Calculated properties

r²SCAN gives hexagonal ScTc2Be9 in P63/mmc a permittivity at 633 nm (ε1) of 2.5 and a permittivity at 633 nm (ε2) of 26.
r²SCAN gives the a-SiZrO4–Si interface (remark: a learned potential made the glass; this method failed its lab check) an insulator density of 3.390 g/cm³ and an insulator's optical permittivity of 2.972.
HSE gives GaBF4 in I-42m a computed band gap of 6.05 eV.
GGA-PBEsol gives LaPdPb2Si in I4mm a formation energy of -0.45 eV per atom.
r²SCAN predicts that orthorhombic TlHgZrF7 in Cmcm has a volume of 16.8 Å³ per atom.
HSE predicts that calcite-type AlBO3 in R-3c has a computed least direct gap of 8.07 eV.
PBEsol on HSE06 bands predicts that electrons in zinc-blende AlAs in F-43m (remark: The power factor isn't converged with the carriers' mesh of wavevectors) has a highest phonon energy of 49 meV.
r²SCAN predicts that monoclinic Ca3Pt2Si4 in C2/m has an absorption of a small sphere in water (400 to 700 nm) of 19 μm²/μm³ and an absorption of a small sphere in water (700 to 1350 nm) of 7.1 μm²/μm³.
r2SCAN+rVV10 predicts that the Ni_i^0 defect in rhombohedral Rh2NiAl4 in R-3m (28-atom cell, from the pure elements) has a formation energy of -1.13 eV.
r²SCAN predicts that Sc2PS in R-3m (spin-orbit: if heavy) has a resistivity at 300 K of a square wire 8 nm wide in r2SCAN, with any correction for spin-orbit coupling of 31.2 μΩ cm.
r²SCAN gives Zr6CuP2 in P-62m a unscreened plasma energy of free electrons of 3.16 eV, a least unscreened plasma energy over polarisations of 2.40 eV, a lowest plasmon of 17.84 eV, a sunlight absorbed by an opaque piece of 44 %, a daylight through a 10 nm film of 22 % and a width of hyperbolic range of 0.00 eV.
r2SCAN+rVV10 predicts that Fm-3m LaMg3(110) on Pm-3m LaZn(110) has a work of separation of 1.93 J/m², a shortest distance across of 2.96 Å and a contact potential of 0.38 eV.
r2SCAN+rVV10 with HSE06 band edges gives Li on Hg's site in Mg2HgZnSe4 in I-42m (remark: further charges may be stable) a zero phonon line (electron capture at charge 0) of 1.73 eV, a relaxation energy (electron capture at charge 0) of 0.62 eV, a mean phonon energy (electron capture at charge 0) of 24 meV, a lower bound on the Huang Rhys factor (electron capture at charge 0) of 26.0, a classical barrier to nonradiative capture (electron capture at charge 0) of 0.50 eV and an emission peak if radiative (electron capture at charge 0) of 1.11 eV.
MACE-MPA-0 (machine-learned potential) gives K2NaVO8 in I-42m (remark: doubtful: it relaxed to a cell whose proportions differ from the given one's by over 8%) a volume of 14.8 Å³ per atom.
r²SCAN predicts that an excess electron self-trapped as a small polaron in tetragonal AgZn2GaSe4 in I-42m (remark: no self-trapped carrier was found) has a trapping energy of 0.00 eV.
rSCAN predicts that rhombohedral BaSrLaRuO6 in R3 (remark: not the ground state) has a largest spin moment on one atom of 2.115 μB.
r²SCAN predicts that hexagonal Nb2AuC in P63/mmc has a lattice constant a of 3.162 Å, a lattice constant c of 13.83 Å, a density of 10.95 g/cm³, a mean distance to the nearest neighbour of 2.361 Å, a shortest distance from Nb to its first shell of neighbours of 2.177 Å and a longest distance from Nb to its first shell of neighbours of 2.177 Å. When Nb2AuC (P63/mmc) is measured, a = 3.175, c = 14.062 Å (powder, X-ray diffraction).
r²SCAN predicts that hexagonal TaVP in P-62m has an interband ε2 (3 eV) of 21 and an interband ε2 (5 eV) of 9.8.
GGA-PBEsol gives ScZrNi in P4/mbm (compare: structure) a volume in PBEsol of 17.97 Å³ per atom, a formation energy in PBEsol of -0.299 eV per atom and a largest moment on an atom in PBEsol of 0.00 μB.
B3LYP predicts that trigonal Pb3S2Se in P-3m1 has a computed band gap of 1.34 eV.
PBEsol+U gives rhombohedral ZnCN2 in R-3m a volume of 10.1 Å³ per atom. Measurements on ZnCN2 (I-42d) find a volume of 13.16 Å³/atom (293 K, diffraction).
r²SCAN predicts that monoclinic LaMoO4F in C2/m has a strongest infrared line of 772 cm-1, a strongest infrared line's intensity of 1369 km/mol, a total infrared intensity of 5365 km/mol and a highest polar longitudinal frequency of 990 cm-1.
GGA-PBEsol gives rhombohedral perovskite PrNiO3 a net magnetic moment of 0.38 μB per atom.
r²SCAN gives Sc3Ni2Zn9 in Immm a plasma frequency of 4.09 eV, a rms Fermi velocity of 3.88 ×10⁵ m/s, a resistivity times mean free path of 12.8 ×10⁻¹⁶ Ω m², a lowest plasma frequency of 3.84 eV, a highest plasma frequency of 4.50 eV and a resistivity times mean free path along best axis of 10.7 ×10⁻¹⁶ Ω m².
HSE predicts that monoclinic Mg6O5Se in C2/m has an elastic Debye temperature of 635.0 K.
HISS gives a slab cut parallel to the (101) plane of NiCuIn4 (about 7 Å thick ({111} on the underlying cubic axes)) a computed band gap of 0.00 eV.
r²SCAN predicts that tetragonal La2MgIr4As3 in P-4m2 has an interband ε2 (0.5 eV) of 30, an interband ε2 (0.75 eV) of 31, an interband ε2 (1 eV) of 26, an interband ε2 (1.25 eV) of 21, an interband ε2 (1.5 eV) of 13 and an interband ε2 (2 eV) of 17.
r2SCAN with spin–orbit coupling gives holes in SnH5C2PO3 in Cc a Seebeck coefficient at 600 K (doping 1e+18 per cm³) of 798 μV/K, a Seebeck coefficient at 600 K (doping 1e+19 per cm³) of 600 μV/K, a Seebeck coefficient at 600 K (doping 1e+20 per cm³) of 402 μV/K and a Seebeck coefficient at 600 K (doping 1e+21 per cm³) of 202 μV/K.
r²SCAN gives monoclinic SrTiGeO5 in P21/c a strongest infrared line of 266 cm-1, a strongest infrared line's intensity of 1108 km/mol, a total infrared intensity of 10313 km/mol and a highest polar longitudinal frequency of 873 cm-1.
r2SCAN+rVV10 predicts that Ti substituting for Cd in CdP2 in Pna21 (1 in 8) has a net spin moment of the cell of 2 μB and a largest spin moment on one atom of 1.365 μB.
r²SCAN predicts that orthorhombic SrCu3Ga2 in Cmcm has a unscreened plasma energy of free electrons of 3.90 eV, a least unscreened plasma energy over polarisations of 3.53 eV, a lowest plasmon of 12.16 eV, a plasmonic quality −ε1/ε2 at 633 nm of 0.63, a sunlight absorbed by an opaque piece of 37 % and a daylight through a 10 nm film of 31 %.
r²SCAN gives monoclinic MnRuP in P21/c a field gradient Vzz (Mn) of 1.71 ×10²¹ V/m², a field gradient's asymmetry (Mn) of 0.88, a quadrupole coupling size (Mn) of 13.6 MHz, a highest NQR line (Mn) of 3.68 MHz, a field gradient Vzz (Ru) of -2.40 ×10²¹ V/m² and a field gradient's asymmetry (Ru) of 0.73.